{"formula": "NaRu2O4", "sg": "#62", "xc": "r2SCAN", "field gradient Vzz (Na) [×10²¹ V/m²]": -0.21, "field gradient's asymmetry (Na)": 0.61, "quadrupole coupling size (Na) [MHz]": 0.538, "highest NQR line (Na) [MHz]": 0.285}
{"formula": "Rb2TlMg2Br7", "sg": "#139", "xc": "r2SCAN+rVV10", "field gradient Vzz (Rb) [×10²¹ V/m²]": -1.13, "field gradient's asymmetry (Rb)": 0.00, "quadrupole coupling size (Rb) [MHz]": 3.66, "highest NQR line (Rb) [MHz]": 1.83, "field gradient Vzz (Tl) [×10²¹ V/m²]": 0.53, "field gradient's asymmetry (Tl)": 0.00}
{"formula": "Pt3ZnB", "sg": "#12", "xc": "r2SCAN", "field gradient Vzz (Zn) [×10²¹ V/m²]": -2.41, "field gradient's asymmetry (Zn)": 0.14, "quadrupole coupling size (Zn) [MHz]": 7.11, "highest NQR line (Zn) [MHz]": 2.12, "field gradient Vzz (B) [×10²¹ V/m²]": 0.26}
{"formula": "hexagonal La(OH)3", "xc": "r2SCAN", "field gradient Vzz (La) [×10²¹ V/m²]": -5.17, "field gradient's asymmetry (La)": 0.00, "quadrupole coupling size (La) [MHz]": 25.8, "highest NQR line (La) [MHz]": 5.52, "field gradient Vzz (O) [×10²¹ V/m²]": 13.1, "field gradient's asymmetry (O)": 0.05, "expt.": "quadrupole coupling = 22 MHz (for La, for ¹³⁹La, by nuclear magnetic resonance, on a powder)"}
{"formula": "SrCo2Si", "sg": "R-3m", "xc": "r2SCAN", "field gradient Vzz (Sr) [×10²¹ V/m²]": -11.1, "field gradient's asymmetry (Sr)": 0.00, "quadrupole coupling size (Sr) [MHz]": 81.8, "highest NQR line (Sr) [MHz]": 13.6, "field gradient Vzz (Co) [×10²¹ V/m²]": 4.40, "field gradient's asymmetry (Co)": 0.00}
{"formula": "Y2Cd3Pb3", "sg": "#47", "xc": "r2SCAN", "field gradient Vzz (Y) [×10²¹ V/m²]": 1.58, "field gradient's asymmetry (Y)": 0.19}
{"formula": "BiTi4N2S", "sg": "#187", "xc": "r2SCAN", "field gradient Vzz (Bi) [×10²¹ V/m²]": -54.4, "field gradient's asymmetry (Bi)": 0.00, "quadrupole coupling size (Bi) [MHz]": 555, "highest NQR line (Bi) [MHz]": 92.5, "field gradient Vzz (N) [×10²¹ V/m²]": -0.26, "field gradient's asymmetry (N)": 0.00}
{"formula": "Tl2Sc2SnS6", "sg": "#12", "xc": "r2SCAN+rVV10", "field gradient Vzz (Tl) [×10²¹ V/m²]": -10.1, "field gradient's asymmetry (Tl)": 0.04, "field gradient Vzz (Sc) [×10²¹ V/m²]": 0.36, "field gradient's asymmetry (Sc)": 0.64, "quadrupole coupling size (Sc) [MHz]": 1.93, "highest NQR line (Sc) [MHz]": 0.395}
{"formula": "C2H2N6", "sg": "#14", "xc": "r2SCAN+rVV10", "field gradient Vzz (C) [×10²¹ V/m²]": -1.52, "field gradient's asymmetry (C)": 0.41, "field gradient Vzz (H) [×10²¹ V/m²]": 2.82, "field gradient's asymmetry (H)": 0.12, "quadrupole coupling size (H) [MHz]": 0.195, "highest NQR line (H) [MHz]": 0.152}
{"formula": "La8CuSi2", "sg": "#12", "xc": "r2SCAN", "field gradient Vzz (Cu) [×10²¹ V/m²]": -2.67, "field gradient's asymmetry (Cu)": 0.94, "quadrupole coupling size (Cu) [MHz]": 14.2, "highest NQR line (Cu) [MHz]": 8.10, "field gradient Vzz (Si) [×10²¹ V/m²]": 1.43, "field gradient's asymmetry (Si)": 0.43}
{"formula": "Sr2SnBiN", "sg": "#123", "xc": "r2SCAN+rVV10", "field gradient Vzz (Sr) [×10²¹ V/m²]": -13.1, "field gradient's asymmetry (Sr)": 0.20, "quadrupole coupling size (Sr) [MHz]": 96.6, "highest NQR line (Sr) [MHz]": 16.0, "field gradient Vzz (Sn) [×10²¹ V/m²]": -4.78, "field gradient's asymmetry (Sn)": 0.00}
{"formula": "Ti5RhGa6", "sg": "#71", "xc": "r2SCAN", "field gradient Vzz (Rh) [×10²¹ V/m²]": 7.75, "field gradient's asymmetry (Rh)": 0.35}
{"formula": "CsAgCu2I4", "sg": "#23", "xc": "r2SCAN+rVV10", "field gradient Vzz (Cs) [×10²¹ V/m²]": 2.92, "field gradient's asymmetry (Cs)": 0.16, "quadrupole coupling size (Cs) [MHz]": 0.242, "highest NQR line (Cs) [MHz]": 0.052, "field gradient Vzz (Ag) [×10²¹ V/m²]": -1.48, "field gradient's asymmetry (Ag)": 0.09}
{"formula": "double perovskite Pb2MnWO6", "sg": "#62", "xc": "r2SCAN+U", "field gradient Vzz (Pb) [×10²¹ V/m²]": -23.0, "field gradient's asymmetry (Pb)": 0.54, "field gradient Vzz (Mn) [×10²¹ V/m²]": 3.53, "field gradient's asymmetry (Mn)": 0.67, "quadrupole coupling size (Mn) [MHz]": 28.1, "highest NQR line (Mn) [MHz]": 7.87}
{"formula": "Ag5TeSe2", "sg": "#139", "xc": "r2SCAN+rVV10", "field gradient Vzz (Te) [×10²¹ V/m²]": -5.57, "field gradient's asymmetry (Te)": 0.00, "field gradient Vzz (Se) [×10²¹ V/m²]": 5.67, "field gradient's asymmetry (Se)": 0.00}
{"formula": "La3Al2TiO9", "sg": "#12", "xc": "r2SCAN+U", "field gradient Vzz (Al) [×10²¹ V/m²]": 0.102, "field gradient's asymmetry (Al)": 0.09, "quadrupole coupling size (Al) [MHz]": 0.360, "highest NQR line (Al) [MHz]": 0.108, "field gradient Vzz (Ti) [×10²¹ V/m²]": 6.87, "field gradient's asymmetry (Ti)": 0.27}